Calculated properties

Task: estimate the r²SCAN result for Dy2Fe14Al3 (R-3m).
Answer: net magnetic moment excluding 4f moments 34.02 μB per formula unit, magnetization μ₀M without 4f moments 1.48 T and spin polarization P at EF (%, excl. 4f moments) -58

Q: What does GW (G0W0 from r2SCAN) give for ScVO4 (Cmcm)?
A: The computed VBM–CBM gap is 5.25 eV.
In experiments on ScVO4 (I41/amd), the optical gap is 3.49 eV (77 K, lowest band of the luminescence excitation spectrum).

Q: What does r²SCAN give for ZnTa2O6 (P321) (remark: signs depend on the cell's orientation)?
A: The second-harmonic generation coefficient d11 is -0.22 pm/V.

Task: estimate the derived from HSE06, and from the study of self-trapping (r2SCAN, with the carrier's self-interaction removed) result for Ca6Te2O13 (P1).
Answer: computed bandgap minus the depth of the self-trapped hole (STH) level 1.97 eV

Task: estimate the r2SCAN+rVV10 result for K2HfCl6 (P21/c).
Answer: potassium electric field gradient (Vzz) 0.62 ×10²¹ V/m², quadrupole asymmetry parameter for potassium 0.70, modulus of the potassium nuclear quadrupole coupling e²Qq/h 0.908 MHz, highest NQR transition frequency for K 0.489 MHz, hafnium electric field gradient (Vzz) -1.57 ×10²¹ V/m² and quadrupole asymmetry parameter for hafnium 0.52

Q: What does r²SCAN give for Y3AlS6 (Cmc21)?
A: The aluminum electric field gradient (Vzz) is -0.88 ×10²¹ V/m², the quadrupole asymmetry parameter for aluminum is 0.81, the modulus of the aluminum nuclear quadrupole coupling e²Qq/h is 3.10 MHz and the highest NQR transition frequency for Al is 0.847 MHz.

Task: estimate the r2SCAN+U result for Fe7Ti5O18 (P1).
Answer: E_f -2.44 eV atom⁻¹

Task: estimate the r2SCAN+rVV10 result for francisite-type BiCu3O2(SeO3)2I (T/K = 300).
Answer: median heat-carrier MFP 24 nm, median vg of heat-carrying phonons 1.9 km/s and median heat-carrier lifetime 11 ps

Task: estimate the HSE result for CrZrNbO6 (P42nm).
Answer: computed lowest direct bandgap 3.81 eV

Task: estimate the MS-B86bl result for MgInFeCl6 (P312).
Answer: near-Fermi-level density of states (DOS, window half-width ≈ 0.2 eV) 0.652 states/eV per atom, spin polarization near the Fermi level -45.78 % and maximum local spin moment 3.653 μB

Q: What does r²SCAN give for Cr2Mn3Ga (P4/mmm) (remark: elastically unstable)?
A: The calculated density is 6.52 g/cm³.

Q: What does GGA-PBEsol give for Pr2Fe2O3Se2 (I4/mmm) (-3% (001) biaxial strain)?
A: The lattice constant a is 3.820 Å, the unit-cell edge length c is 18.45 Å, the calculated density is 7.398 g/cm³, the avg. NN distance rNN is 2.233 Å, the shortest Pr–neighbor distance in the first coordination shell is 2.283 Å and the largest Pr–ligand distance in the first coordination shell is 2.283 Å.
Experimentally, unstrained Pr2Fe2O3Se2 (I4/mmm) has a = 4.045 Å.

Task: estimate the r²SCAN result for NaLa2OsO6 (P21/c).
Answer: atomisation energy per atom including spin-orbit effects 6.02 eV atom⁻¹

Q: What does r2SCAN+rVV10 give for hexagonal WSi2?
A: The net magnetization is 0.00 μ_B/atom.

Task: estimate the GGA-PBEsol result for ordered ZrSi0.5Ge0.5O4 (I-4m2) (+1% (110) biaxial strain) (remark: without LO-TO splitting).
Answer: maximum zone-center phonon frequency (no LO-TO splitting) 942 cm-1

Task: estimate the r2SCAN with HSE06 band edges result for a CaSr/amorphous ZrO2 stack (remark: a learned potential made the glass; doubtful).
Answer: Schottky barrier Φp 4.369 eV

Q: What does r2SCAN+rVV10 give for amorphous Si0.455N0.545:H (4.7 at.% H, ρ = 2.8 g/cm³) (remark: a learned potential made the glass)?
A: The amorphous limit of thermal conductivity (Cahill–Pohl) at 300 K is 1.5 W/m-K, the Cahill-Pohl lower limit to the thermal conductivity at high T is 2.3 W/m-K, the longitudinal sound velocity is 9.68 km/s and the transverse sound speed cT is 5.77 km/s.

Task: estimate the r²SCAN result for KCrSe2 (R-3m) (at 600 K).
Answer: a-axis lattice thermal conductivity 3.6 W/m-K, lattice thermal conductivity κl in the b direction 3.6 W/m-K and lattice thermal conductivity along the c axis 1.9 W/m-K

Q: What does HSE give for Li3Cd2IrO6 (C2/m)?
A: The computed VBM–CBM gap is 0.57 eV.

Task: estimate the r2SCAN+rVV10 result for BaAgNbSe4 (P21/m).
Answer: energy offset between the first and second valence bands 0.04 eV

Task: estimate the r²SCAN result for NbW6Mo (P4/mmm).
Answer: mean Nb Bader volume 13.3 Å3, mean W Bader volume 16.8 Å3 and mean Mo Bader volume 14.8 Å3

Q: What does MS-B86bl give for Se substituting for Te in V3Te (Pm-3n) (1 in 8) (remark: doubtful: it includes the strain energy of another functional's geometry)?
A: The substitution energy E_sub is 0.05 eV.

Q: What does r²SCAN give for NdRh3Si2 (P6/mmm)?
A: The Nd 5d orbital occupancy per atom is 2.1, the barycentre of the filled part of the Nd 5d band referenced to the Fermi energy is -2.90 eV, the Rh 4d orbital occupancy per atom is 8.4, the barycentre of the filled part of the Rh 4d band referenced to the Fermi energy is -3.14 eV, the Si 3p orbital occupancy per atom is 2.7 and the barycentre of the filled part of the Si 3p band referenced to the Fermi energy is -4.23 eV.

Q: What does r²SCAN give for Y3Pd4Zn4 (Immm)?
A: The E_f is -0.72 eV atom⁻¹.

Task: estimate the r2SCAN+rVV10 result for K2BiScTe4 (P2/m).
Answer: one-dimensional r.m.s. amplitude of vibration of potassium atoms at 298 K 0.144 Å, one-dimensional r.m.s. amplitude of vibration of bismuth atoms at 298 K 0.115 Å, one-dimensional r.m.s. amplitude of vibration of scandium atoms at 298 K 0.113 Å and one-dimensional r.m.s. amplitude of vibration of tellurium atoms at 298 K 0.108 Å

Task: estimate the r²SCAN result for Ho on GaSb(110).
Answer: specific interface energy γi -2.47 J m⁻²

Task: estimate the r2SCAN+U result for NiCrF6 (R-3).
Answer: me* 16.00 m_e

Q: What does r2SCAN shifted to the HSE06 gap give for Li4PmHo3Se8 (R-3m) (remark: 4f levels left out)?
A: The computed absorption threshold measured from the band-gap energy is 1.07 eV, the direct absorption edge (α = 10 μm⁻¹) is 3.46 eV, the direct contribution to the absorption coefficient at 589 nm is 0.00 per μm and the ideal solar conversion efficiency of a 0.5 micron thick PV cell without phonon-assisted absorption is 2.6 %.

Q: What does HSE give for the (0001) face of beta-MoSi2 (P6222) (terminated by MoSi2 over MoSi2, from the bulk band edges)?
A: The surface electron affinity χ is 3.28 eV.

Q: What does r2SCAN+rVV10 give for Rb4NpPu3Te8 (R-3m)?
A: The convex hull distance ΔE_hull is 0.0 meV atom⁻¹, the E_coh is 3.92 eV atom⁻¹ and the calculated density is 6.27 g/cm³.

Q: What does r²SCAN give for MnAu4Zn3 (P4/mmm)?
A: The modulus of rigidity (G) is 25.0 GPa, the Young's modulus E is 70.4 GPa, the Poisson coefficient is 0.41, the calculated density is 13.6 g/cm³, the B is 131 GPa and the universal anisotropy is 8.1.

Q: What does r2SCAN+D3(BJ) give for VTaCSe2 (P3m1) (+0.75% (11-20) biaxial strain)?
A: The lowest q = 0 optical phonon frequency ν_opt (minus sign if imaginary) is 106.0 cm-1.